r2SCAN run on Sc₄Au₃Zn (#166) finished: K0 = 106 GPa
r2SCAN run on Pa₃Tc₂CoSn₃ (#189) finished: K0 = 148 GPa
r2SCAN run on Pt₂NiAl (#139) finished: K0 = 221 GPa
SevenNet-0 (machine-learned potential) run on ScRh2Pt (P4/mmm) finished: K0 = 167 GPa
r2SCAN run on Sc₂MgB₆ (#166) finished: K0 = 182 GPa
PBEsol run on Hf2O (Pnnm) finished: K0 = 183 GPa
r2SCAN+rVV10 run on stannite-type Cu₂ZnGeTe₄ finished: K0 = 57 GPa
PBEsol run on C49 TiSi2 (Cmcm) finished: K0 = 142 GPa; vs experimental value: TiSi2 (Fddd): bulk modulus = 148.9 GPa (single crystal, Hill average of Nakamura's measured elastic constants)
r2SCAN run on ordered Sr₀.₅Ca₀.₅NiAs (#164) finished: K0 = 78 GPa
r2SCAN+rVV10 run on C₉H₁₄Br₂N₄ (#11) finished: K0 = 13 GPa
r2SCAN run on Ni₇Zn₆Ge₂ (#227) finished: K0 = 159 GPa
r2SCAN run on HoNiC₂ (#38) finished: K0 = 174 GPa
r2SCAN run on Si₂O₃ (silicon sesquioxide) (#167) finished: K0 = 40 GPa
r2SCAN+rVV10 run on Bi3B5O12 (Pnma) finished: K0 = 76 GPa
r2SCAN run on Rb₂KRhF₆ (#225) finished: K0 = 43 GPa
r2SCAN run on ScNbP (#62) finished: K0 = 148 GPa
r2SCAN run on Ti8MnGe2 (Immm) finished: K0 = 123 GPa
r2SCAN run on Co₅Ir (#12) finished: K0 = 218 GPa
r2SCAN+rVV10 run on C₁₀H₁₀ClNO₄ (#11) finished: K0 = 16 GPa
r2SCAN run on NdBi2O4Br (P4/mmm) finished: K0 = 70 GPa
PBEsol run on Ti2Fe4AlSiH (Pmmm) finished: K0 = 225 GPa
PBEsol run on ScTiSi (P4/nmm) finished: K0 = 109 GPa
MS2 run on monoclinic copper germanium sulfide finished: K0 = 81 GPa
r2SCAN run on Zr5SnSi2 (I4/mcm) finished: K0 = 123 GPa